We ran r²SCAN on Bi$_5$Co$_5$Nb$_4$ in I-4, No. 82 (at 600 K) and found that its lattice thermal conductivity along the a axis is 3.4 W/(m·K), its κ$_{lat}$ (b axis) is 3.4 W/(m·K) and its κ$_{ph}$ ∥ c is 4.0 W/(m·K). We ran r2SCAN+U on CaMo$_2$O$_4$ in Fd-3m, No. 227 (at 300 K) and found that its lattice thermal conductivity κ$_L$ is 14 W/(m·K), its lattice thermal conductivity without isotope scattering is 14 W/(m·K), its κ$_L$ at 100 nm grain size is 8.1 W/(m·K), its phonon thermal diffusivity D$_{ph}$ is 5.7 mm²/s, its constant-volume volumetric heat capacity ρc_v is 2.39 MJ/(m³ K) and its C$_v$-weighted anharmonic phonon linewidth as % of frequency is 0.83. When Sr3TeO6 in P21/c (at 600 K) is calculated with r²SCAN, the lattice thermal conductivity along the a axis is 1.2 W/(m·K), the κ$_{lat}$ (b axis) is 1.2 W/(m·K) and the κ$_{ph}$ ∥ c is 1.3 W/(m·K). When Cs$_4$F$_{10}$Ni$_3$ in Cmce, No. 64 (at 300 K) is calculated with r2SCAN+U, the lattice thermal conductivity κ$_L$ is 0.99 W/(m·K), the lattice thermal conductivity without isotope scattering is 0.99 W/(m·K), the κ$_L$ at 100 nm grain size is 0.87 W/(m·K), the phonon thermal diffusivity D$_{ph}$ is 0.48 mm²/s, the constant-volume volumetric heat capacity ρc_v is 2.08 MJ/(m³ K) and the C$_v$-weighted anharmonic phonon linewidth as % of frequency is 4.6. When La$_8$O$_8$SeTe$_3$ in P4/mmm, No. 123 (at 300 K) is calculated with r²SCAN, the lattice thermal conductivity along the a axis is 8.0 W/(m·K), the κ$_{lat}$ (b axis) is 8.0 W/(m·K) and the κ$_{ph}$ ∥ c is 2.1 W/(m·K). When A15 AuV$_3$ (at 300 K) is calculated with r²SCAN (remark: metallic, and in good metals electrons carry most of the heat; the lattice part leaves out scattering by electrons, so may be too high), the lattice thermal conductivity κ$_L$ is 26 W/(m·K), the lattice thermal conductivity without isotope scattering is 26 W/(m·K), the κ$_L$ at 100 nm grain size is 15 W/(m·K), the phonon thermal diffusivity D$_{ph}$ is 9.8 mm²/s, the constant-volume volumetric heat capacity ρc_v is 2.65 MJ/(m³ K) and the C$_v$-weighted anharmonic phonon linewidth as % of frequency is 0.26. We ran r²SCAN on CoSiV in F-43m, No. 216 (at 300 K) and found that its lattice thermal conductivity κ$_L$ is 60 W/(m·K), its lattice thermal conductivity without isotope scattering is 61 W/(m·K), its κ$_L$ at 100 nm grain size is 33 W/(m·K), its phonon thermal diffusivity D$_{ph}$ is 22 mm²/s, its constant-volume volumetric heat capacity ρc_v is 2.69 MJ/(m³ K) and its C$_v$-weighted anharmonic phonon linewidth as % of frequency is 0.25. When Dy$_3$GaNiSe$_7$ in P6$_3$, No. 173 (at 600 K) is calculated with r²SCAN, the lattice thermal conductivity along the a axis is 0.52 W/(m·K), the κ$_{lat}$ (b axis) is 0.52 W/(m·K) and the κ$_{ph}$ ∥ c is 0.75 W/(m·K). When CuAl2O4 in I41/amd (at 600 K) is calculated with r²SCAN, the lattice thermal conductivity κ$_L$ is 3.5 W/(m·K), the lattice thermal conductivity without isotope scattering is 3.5 W/(m·K), the κ$_L$ at 100 nm grain size is 3.2 W/(m·K), the phonon thermal diffusivity D$_{ph}$ is 0.86 mm²/s, the constant-volume volumetric heat capacity ρc_v is 4.01 MJ/(m³ K) and the C$_v$-weighted anharmonic phonon linewidth as % of frequency is 5.7. When layered perovskite F$_4$MgRb$_2$ (at 300 K) is calculated with r²SCAN, the lattice thermal conductivity along the a axis is 4.0 W/(m·K), the κ$_{lat}$ (b axis) is 4.0 W/(m·K) and the κ$_{ph}$ ∥ c is 2.2 W/(m·K). When NaSe$_2$Tb in R-3m, No. 166 (at 300 K) is calculated with r2SCAN+rVV10, the lattice thermal conductivity along the a axis is 4.8 W/(m·K), the κ$_{lat}$ (b axis) is 4.8 W/(m·K) and the κ$_{ph}$ ∥ c is 1.7 W/(m·K). When InPt$_2$SbTi$_2$ in I-42d, No. 122 (at 600 K) is calculated with r²SCAN, the lattice thermal conductivity along the a axis is 6.6 W/(m·K), the κ$_{lat}$ (b axis) is 6.6 W/(m·K) and the κ$_{ph}$ ∥ c is 6.3 W/(m·K). We ran r²SCAN on FeNiS$_4$ in P2$_1$/c, No. 14 (at 300 K) and found that its lattice thermal conductivity along the a axis is 17 W/(m·K), its κ$_{lat}$ (b axis) is 18 W/(m·K) and its κ$_{ph}$ ∥ c is 18 W/(m·K). When CaMg2P2 in P-3m1 (at 600 K) is calculated with r²SCAN, the lattice thermal conductivity κ$_L$ is 4.0 W/(m·K), the lattice thermal conductivity without isotope scattering is 4.0 W/(m·K), the κ$_L$ at 100 nm grain size is 3.2 W/(m·K), the phonon thermal diffusivity D$_{ph}$ is 2.1 mm²/s, the constant-volume volumetric heat capacity ρc_v is 1.87 MJ/(m³ K) and the C$_v$-weighted anharmonic phonon linewidth as % of frequency is 2.6. When CrNiO$_5$P in C2/c, No. 15 (at 300 K) is calculated with r2SCAN+U, the lattice thermal conductivity along the a axis is 15 W/(m·K), the κ$_{lat}$ (b axis) is 15 W/(m·K) and the κ$_{ph}$ ∥ c is 11 W/(m·K). When low-temperature monoclinic BaBiO3 in P21/c (at 300 K) is calculated with r²SCAN, the lattice thermal conductivity κ$_L$ is 1.2 W/(m·K), the lattice thermal conductivity without isotope scattering is 1.2 W/(m·K), the κ$_L$ at 100 nm grain size is 1.2 W/(m·K), the phonon thermal diffusivity D$_{ph}$ is 0.56 mm²/s, the constant-volume volumetric heat capacity ρc_v is 2.21 MJ/(m³ K) and the C$_v$-weighted anharmonic phonon linewidth as % of frequency is 6.9. Experiment gives BaBiO3 (C2/m) a thermal conductivity of 1.8 W/(m K) (single crystal, 300 K, 3-omega method). We ran r2SCAN+U on Mn$_2$O$_4$Zn in I4$_1$/amd, No. 141 (at 600 K) and found that its lattice thermal conductivity along the a axis is 10 W/(m·K), its κ$_{lat}$ (b axis) is 10 W/(m·K) and its κ$_{ph}$ ∥ c is 5.7 W/(m·K). When Ag$_2$GeO$_6$Sc$_2$ in C2/m, No. 12 (at 300 K) is calculated with r²SCAN, the lattice thermal conductivity along the a axis is 10 W/(m·K), the κ$_{lat}$ (b axis) is 9.5 W/(m·K) and the κ$_{ph}$ ∥ c is 17 W/(m·K). We ran r²SCAN on Sn2P2S6 in P21/c (at 300 K) and found that its lattice thermal conductivity κ$_L$ is 0.49 W/(m·K), its lattice thermal conductivity without isotope scattering is 0.49 W/(m·K), its κ$_L$ at 100 nm grain size is 0.44 W/(m·K), its phonon thermal diffusivity D$_{ph}$ is 0.32 mm²/s, its constant-volume volumetric heat capacity ρc_v is 1.50 MJ/(m³ K) and its C$_v$-weighted anharmonic phonon linewidth as % of frequency is 6.7. In experiments on Sn2P2S6 (Pc), the thermal conductivity is 0.5 W/(m K) (single crystal, 298 K, component along Cartesian axis 1). We ran r²SCAN on Mg$_2$O$_8$Se$_3$ in C2/c, No. 15 (at 300 K) and found that its lattice thermal conductivity along the a axis is 1.9 W/(m·K), its κ$_{lat}$ (b axis) is 1.4 W/(m·K) and its κ$_{ph}$ ∥ c is 1.9 W/(m·K). We ran r²SCAN on Mn$_3$Se$_6$Ti in R3, No. 146 (at 300 K) (remark: metallic, and in good metals electrons carry most of the heat; the lattice part leaves out scattering by electrons, so may be too high) and found that its lattice thermal conductivity along the a axis is 1.7 W/(m·K), its κ$_{lat}$ (b axis) is 1.7 W/(m·K) and its κ$_{ph}$ ∥ c is 2.4 W/(m·K). We ran r2SCAN+rVV10 on AgCs$_2$NbS$_4$ in Fddd, No. 70 (at 300 K) and found that its lattice thermal conductivity along the a axis is 0.78 W/(m·K), its κ$_{lat}$ (b axis) is 0.38 W/(m·K) and its κ$_{ph}$ ∥ c is 0.35 W/(m·K). We ran r2SCAN+U on orthorhombic AlFeO$_3$ (at 300 K) and found that its lattice thermal conductivity along the a axis is 7.7 W/(m·K), its κ$_{lat}$ (b axis) is 6.3 W/(m·K) and its κ$_{ph}$ ∥ c is 6.5 W/(m·K). We ran r²SCAN on AgLaOSe in P4/nmm, No. 129 (at 300 K) and found that its lattice thermal conductivity κ$_L$ is 1.8 W/(m·K), its lattice thermal conductivity without isotope scattering is 1.8 W/(m·K), its κ$_L$ at 100 nm grain size is 1.6 W/(m·K), its phonon thermal diffusivity D$_{ph}$ is 0.93 mm²/s, its constant-volume volumetric heat capacity ρc_v is 1.91 MJ/(m³ K) and its C$_v$-weighted anharmonic phonon linewidth as % of frequency is 7.2.